First-principles data

At the HSE06+D3 level, Cu2ZnSiTe4 in I-42m shows a magnetic moment per atom of 0.00 μB per atom. According to r2SCAN, the 193Ir Mössbauer resonance in La3Ir2In3 in C2/m has a δIS (Ir, rel. to Ir metal) of 0.92 mm/s. At the HSE06 level, CaCu3Ga2Ru2O12 in C2/m shows a calculated smallest direct band-gap energy Eg,dir of 1.23 eV. According to r2SCAN+rVV10, La6SbS5 in C2/m has a La 5d partial density of states at the Fermi level per eV per La atom of 0.69, a La 4f partial density of states at the Fermi level per eV per La atom of 0.16, a Sb 5s partial density of states at the Fermi level per eV per Sb atom of 0.002, a Sb 5p partial density of states at the Fermi level per eV per Sb atom of 0.13 and a S 3p partial density of states at the Fermi level per eV per S atom of 0.053. At the r2SCAN level, Ni2Si on a Si (110) substrate, with Al segregation shows an energy per unit interface area of 0.77 J/m². According to r2SCAN, Sc8PtAl2 in Immm has a D(EF) with spin-orbit interaction of 0.63 per eV per atom and a cohesive energy per atom with spin-orbit coupling (SOC) of 4.46 eV per atom. According to r2SCAN+rVV10, melt-quenched amorphous 37Ta2O5·35.6GeO2·27.4TiO2 (remark: a learned potential made the glass) has an average Born effective charge of Ge of 3.95 e, an average Born effective charge of O of -2.33 e, an average Born effective charge of Ta of 6.08 e and an average Born effective charge of Ti of 4.83 e. According to r2SCAN shifted to the HSE06 gap, Ga2SiF6 in Pnnm has an E_onset (direct absorption, α = 1/μm) of 5.14 eV, a calculated onset energy in excess of the band gap Eg of 0.17 eV, an E_onset (direct absorption, α = 10/μm) of 5.25 eV, an α at 589 nm (direct transitions only) of 0.00 per μm and a theoretical maximum power conversion efficiency of a 0.5 μm thick solar cell from direct absorption of 0.0 %. At the r2SCAN level, the CaZn5 (0001) surface in P6/mmm shows a r2SCAN molecular adsorption energy of CH4 of -0.11 eV. According to r2SCAN+U+rVV10 shifted to the HSE06 gap, Cr2AmF12 in P-1 has a refractive index n (λ → ∞) of 1.86, an ε_inf of 3.47, a static electronic birefringence of 0.335, an optical anisotropy Δn (589 nm) of 1.124, an E_onset (direct absorption, α = 1/μm) of 1.90 eV and a calculated onset energy in excess of the band gap Eg of 0.04 eV. According to r2SCAN, Ni5Pt2GaSi2 in P4/mbm has a (ρλ)_max (worst transport axis) of 37.5 ×10⁻¹⁶ Ω m². According to r2SCAN, NaInSe2 in P-6m2 has a volume of 25.8 Å^3/atom. In the lab, NaInSe2 (R-3m) shows a volume of 23.79 Å³/atom (diffraction). According to r2SCAN, HoAl3 in R-3m (remark: 4f levels left out) has a calculated band gap Eg of 0.00 eV. At the r2SCAN with HSE06 band edges level, Na_Cd in Na14Cd2O9 in P-3 (remark: further charges may be stable) shows a number of unpaired spins in charge state 0 of 1 and a number of unpaired spins in charge state -1 of 0.00. According to HSE06, CaRu2O6 in P-31m has a maximum local moment m_max of 1.57 Bohr magnetons, a magnetisation μ0M of 0.00 T and a ferromagnetic stabilization energy relative to the lowest competing magnetic order of -88 meV per magnetic atom. At the PBEsol level, ordered PdAl0.5Ga0.5 in P4/mmm (3 + 3 superlattice) shows an enthalpy of formation of -0.75 eV per atom.